* monoclinic Cs2CeI4Br2 (space group C2/m): r2SCAN+rVV10 mean atoms-in-molecules (AIM) charge on Cs 0.84 e, mean atoms-in-molecules (AIM) charge on Ce 1.91 e, mean atoms-in-molecules (AIM) charge on I -0.59 e, mean atoms-in-molecules (AIM) charge on Br -0.63 e
* tetragonal LaIrSiN (space group P4/nmm), (100) surface, terminated by LaIrSiN over LaIrSiN: r²SCAN specific surface energy 1.77 J/m2
* Pd6Ag5Sn (space group P2/m): r²SCAN unscreened Drude plasma energy 5.09 eV, smallest eigenvalue of the unscreened plasma frequency tensor 4.70 eV, −Re(ε)/Im(ε) at a wavelength of 633 nm 0.53, total solar absorptance of an opaque surface 35 %, visible light transmission (VLT) through a 10 nm film 30 %, spectral width of the hyperbolic regime 0.00 eV
* tetragonal YNiBC (space group P4/nmm): r²SCAN plasma energy ħω_p 3.4 eV, rms electron speed at EF 0.58 ×10⁶ m/s, ω_log 35 meV, root-mean-square phonon energy ħω_2 weighted by electron–phonon coupling 49 meV, Eliashberg function moment 2∫ω α²F(ω) dω 470 meV², phonon energy at 50% of the integrated e-ph coupling strength λ 49 meV
* cubic Nb2VMn (space group Fm-3m): WC electronic density of states near the Fermi level (within about 0.2 eV) 1.070 states/eV per atom, Fermi velocity averaged over the Fermi surface 4.284 10⁵ m/s
* tetragonal TaPt8 (space group I4/mmm): PBEsol minimum optical phonon frequency ω_min at the Γ point (imaginary modes negative) 91.46 cm-1
* tetragonal ScIr2Si2 (space group P4/nmm): r²SCAN formation energy -1.03 eV per atom
* monoclinic Li2PbSnS2Se2 (space group P2), under biaxial strain of -1.5% in the (001) plane: PBEsol computed band-gap energy 1.56 eV
* orthorhombic Sc3Cu4Ge4 (space group Immm): r²SCAN copper electric field gradient (Vzz) -1.53 ×10²¹ V/m², electric field gradient asymmetry η at the copper nucleus 0.70, Cu quadrupolar coupling constant CQ (absolute value) 8.12 MHz, frequency of the uppermost Cu NQR line 4.38 MHz
* half-Heusler titanium nickel tin (space group F-43m): LDA formation energy -0.61 eV per atom
* cubic VIrGe (space group F-43m): PBEsol Voigt-Reuss-Hill Poisson ratio ν_VRH 0.351, vL (polycrystal) 5.208 km s⁻¹, isotropic aggregate VS 2.494 km s⁻¹, Debye temperature from elastic constants 331.1 K
* orthorhombic Ti3GeO8 (space group Pmmm): optPBE-vdW cell volume per atom 10.5 A^3/atom
* orthorhombic MgHf2O5 (space group Cmcm), F-for-O substitution, Wyckoff position 8f (0, 0.05, 0.11), at the chemical potential limit most favorable to the defect: r2SCAN with HSE06 band edges formation energy at the VBM for charge state +1 -4.20 eV, formation energy at the VBM for charge state -1 7.31 eV
* tetragonal YAu2Zn2 (space group I4/mmm): r²SCAN partial DOS of Y 4d states at EF per eV and Y atom 0.81, partial DOS of Au 5d states at EF per eV and Au atom 0.065, partial DOS of Zn 3d states at EF per eV and Zn atom 0.006
* triclinic K2AgClF6 (space group P-1): r2SCAN shifted to the HSE06 gap RI (long-wavelength limit) 1.56, high-frequency relative permittivity 2.44, n(589 nm) 1.59, long-wavelength birefringence 0.253, double refraction for 589 nm light 0.282, direct optical absorption onset E_onset at 1 μm⁻¹ 2.77 eV
* monoclinic europium orthotantalate (EuTaO4) (space group P2/c): r²SCAN Eu-projected mean phonon frequency 142 cm-1, Ta-projected mean phonon frequency 182 cm-1, O-projected mean phonon frequency 444 cm-1
* tetragonal NaGaSe2 (space group I-42d): HSE06 electron effective mass 0.23 mₑ
* orthorhombic BaZn (space group Cmcm): N12 cell volume per atom 34.6 A^3/atom
* orthorhombic magnesium arsenide (Mg3As2) (space group Fdd2), (011) surface: r2SCAN+rVV10 specific surface energy 0.70 J/m2
* HfVP (space group Pnma): r²SCAN pressure shift rate of the highest-frequency vibrational mode 3.7 cm-1/GPa, mode Grüneisen parameter of the highest-frequency phonon 1.75, minimum Grüneisen coefficient of vibrational modes with wavenumbers of at least 50 cm-1 1.3, elastic bulk modulus 195 GPa
* LiFeSe4O10 (space group Pnc2): r2SCAN+U (remark: without LO-TO splitting) maximum zone-center phonon frequency (no LO-TO splitting) 906 cm-1
* Mg2MnSc2S6 (space group C2/m): r²SCAN rms displacement of Sc along the a axis at 298 K 0.083 angstrom, Sc rms displacement from equilibrium along b, ⟨u_b²⟩^(1/2), at 298 K 0.085 angstrom, √⟨u_c²⟩ of Sc at 298 K 0.091 angstrom, rms displacement of S along the a axis at 298 K 0.084 angstrom, S rms displacement from equilibrium along b, ⟨u_b²⟩^(1/2), at 298 K 0.086 angstrom, √⟨u_c²⟩ of S at 298 K 0.084 angstrom
* Cd6TiO8 (space group Fm-3m): PBEsol+U computed band-gap energy 0.22 eV
* ferroelectric lithium tantalate: r²SCAN formation energy -2.95 eV per atom; vs expt.: formation enthalpy -1416 kJ/mol (rhombohedral, powder, 298 K, oxide melt solution calorimetry with thermochemical cycle)
* rhombohedral silver fulminate (AgNCO), 8 GPa: r²SCAN cell volume per atom 13.4 A^3/atom; vs expt.: AgNCO (R-3) at ambient pressure: volume 16.27 Å³/atom (diffraction)
* trigonal GaAlN2 (space group P3m1), Ga vacancy, in the growth limit that most favours this defect: r2SCAN with HSE06 band edges formation energy with the Fermi level at midgap 6.76 eV
* tetragonal BaSr2F6 (space group I4/mmm), native F interstitial: r2SCAN with HSE06 band edges unpaired electron count at charge 0 1, unpaired electron count at charge -1 0.00
* CuAlS0.5Se1.5 (space group I-42d), statistically disordered mixed crystal: r²SCAN E_mix 6.0 meV/atom, regular solution parameter Ω 0.064 eV per shared site, density 4.50 g/cm3, excess volume over the linear Vegard interpolation between end members -0.1 %
* monoclinic C12H13NO3 (space group P2_1): r2SCAN+rVV10 electron effective mass 11.00 mₑ
* tetragonal LuAu4 (space group I4/m): PBEsol with spin–orbit coupling resistivity at room temperature with current parallel to a 11 μΩ·cm, ρ (I ∥ c) at room temperature 10 μΩ·cm
* monoclinic SrMgSi2O6 (space group C2/c): r2SCAN shifted to the HSE06 gap direct optical absorption onset E_onset at 1 μm⁻¹ 6.82 eV, computed energy difference ΔE (absorption onset minus band gap) 0.59 eV, direct optical absorption onset E_onset at 10 μm⁻¹ 8.04 eV, direct absorption coefficient at 589 nm 0.00 per μm, ideal PCE at 0.5 μm absorber thickness (direct transitions only) 0.0 %
* rhombohedral bismuth sulfide (Bi2S3) (space group R-3m), p-type transport: HSE06 with spin–orbit coupling (PF/τ)_max (300 K) 25 ×10¹⁰ W/(m K² s), (PF/τ)_max (600 K) 57 ×10¹⁰ W/(m K² s), (PF/τ)_max (900 K) 85 ×10¹⁰ W/(m K² s)